First-principles data

Sr2Pt2In (space group C2/c) | r2SCAN | lightness (L*): 78 | a* coordinate in CIELAB color space: 0.00 | b*: 4 | CIELAB chroma C*: 4
Rb₂LiCuSeS (space group Pmm2) | rev-vdW-DF2 | magnetic moment: 0.00 Bohr magnetons per atom
InSb₃S₆ (space group P2₁/m), negative charge carriers (e⁻) | r²SCAN + SOC | S (900 K, doping 1e+18 cm⁻³): -625 μV/K | S (900 K, doping 1e+19 cm⁻³): -432 μV/K | S (900 K, doping 1e+20 cm⁻³): -235 μV/K | S (900 K, doping 1e+21 cm⁻³): -90 μV/K
Cu3VSe4 (space group P-43m) | GW (G0W0 from r²SCAN) | VBM quasiparticle weight Z: 0.71 | quasiparticle weight at the conduction band minimum: 0.68
MoO(HSO4)(SO4) (space group P21/c), (100) surface, ending in O over O and S | r²SCAN+U+rVV10 | cleavage energy: 20.9 meV Å⁻² | mean tensile surface stress (τ_11 + τ_22)/2: 0.4 N/m
CoCrO₄·H₂O (space group C2/c) | r²SCAN+U | distance to the convex hull: 0.0 meV/atom | mass density: 3.29 g/cm³
Hf6WBi2 (space group P-62m) | r2SCAN | absorption cross section per particle volume (C_abs/V) for a small sphere immersed in water, 400 to 700 nm: 12 μm²/μm³ | absorption cross section per particle volume (C_abs/V) for a small sphere immersed in water, 700 to 1350 nm: 4.5 μm²/μm³
YScPdAg (space group P4mm) | r2SCAN | interband imaginary permittivity ε″ at 3 eV: 5.0 | interband imaginary permittivity ε″ at 5 eV: 7.7
CaMg₂PdPt (space group Cmcm) | LDA (remark: doubtful: it includes the strain energy of another functional's geometry) | formation energy: -0.66 eV/atom
F4̄3m niobium iron antimonide (110) deposited on F4̄3m gallium arsenide (110) | r²SCAN+rVV10 with HSE06 band edges | E_v(NbFeSb) - E_v(GaAs): 0.611 eV | E_c(NbFeSb) - E_c(GaAs): 0.561 eV
Mn₄SiO₄(TeO₃)Br₂ (space group P2₁/m) | r²SCAN+U+rVV10 shifted to the HSE06 gap | optical absorption edge at 1 μm⁻¹ (direct transitions only): 3.83 eV | calculated absorption onset energy minus bandgap: 0.05 eV | optical absorption edge at 10 μm⁻¹ (direct transitions only): 4.49 eV | direct optical absorption coefficient α at λ = 589 nm: 0.00 per μm | ideal solar cell efficiency η (thickness L = 0.5 μm, direct absorption): 0.2 %
Co3IrAl3Ga (space group Pmmm) | PBEsol | near-Fermi-level density of states (DOS, window half-width ≈ 0.4 eV): 0.463 states/eV per atom | spin polarisation near the Fermi level: 3.09 % | VRH shear modulus G: 110.2 GPa | Young's modulus (Voigt–Reuss–Hill average): 280.8 GPa | largest normal-mode wavenumber at the simulation cell's Brillouin-zone center: 411.6 cm^-1 | maximum local spin moment: 0.141 μB
Cs4TeHI (space group I4mm) | PET-MAD-S 1.6+D3(BJ) (machine-learned potential) | VRH shear modulus G: 5.39 GPa | Young's modulus (Voigt–Reuss–Hill average): 13.99 GPa | elastic constant C11: 19.56 GPa | elastic constant C12: 4.35 GPa | elastic constant C13: 9.06 GPa | elastic constant C33: 20.67 GPa
film of Pbcn ditungsten carbide (111) on Fddd titanium digermanide (111) | r²SCAN+rVV10 | work of separation per unit area: 3.57 J/m² | shortest film–substrate distance: 2.54 Å | work function difference (W₂C minus TiGe₂): -0.02 eV
Na₂Cu₂Te₃ (space group C2/m) | r²SCAN+rVV10 | formation energy: -0.50 eV/atom
AgIn₃As₂S₂ (space group P4̄m2), negative charge carriers (e⁻) | HSE06 + SOC | maximum S²σ/τ at room temperature: 1.1 ×10¹⁰ W/(m K² s) | maximum S²σ/τ at 600 K: 2.9 ×10¹⁰ W/(m K² s) | maximum S²σ/τ at 900 K: 5.3 ×10¹⁰ W/(m K² s)
CO2 (space group Pnma) | r²SCAN+D3(BJ) (remark: without LO-TO splitting) | ω_max(Γ): 2417 cm^-1 [lab value: CO2 (alpha-CO2 (cubic), Pa-3): highest zone-centre phonon 2344 cm⁻¹ (film, 65 K, infrared transmission spectroscopy)]
Sr₂LaNi₄Ga₂ (space group C2/m) | r2SCAN | maximum ρλ over the transport axes: 35.1 ×10⁻¹⁶ Ω m²
PaNpO₄ (space group P4/mmm) | r2SCAN | calculated E_g (insulating spin channel): 3.59 eV
Y3InN (space group Pm-3m) | AM05 | wavenumber of the lowest-lying optical phonon at the Brillouin zone centre (negative if imaginary): 113.5 cm^-1
GdCu₂O₄ (space group I4₁/a) | r2SCAN | B/G ratio: 2.59 | longitudinal wave velocity: 5.92 km s⁻¹ | transverse sound velocity: 2.99 km s⁻¹ | average sound speed v_avg: 3.35 km s⁻¹ | T_D: 447 K | minimum phonon thermal conductivity: 1.3 W/(m K)
InAlWO₆ (space group P3̄1c) | r²SCAN+rVV10 | directionally averaged hole effective mass (harmonic mean): 1.736 m₀
CdIr₃O₈ (space group Cmmm) | r2SCAN (remark: the magnetic order is undecided) | maximum atomic magnetic moment μ_max: 0.26 μB | magnetization: 0.00 T | modulus of the electron spin polarization P(E_F): 0.00 % | energetic preference for ferromagnetism over the lowest-lying alternative ordering: -3 meV per magnetic atom
Ba2SrTeO6 (space group R-3), interstitial H | HSE06 | (+/−) level relative to the valence band maximum: 3.87 eV | (+/−) level's depth below the conduction band minimum: 1.41 eV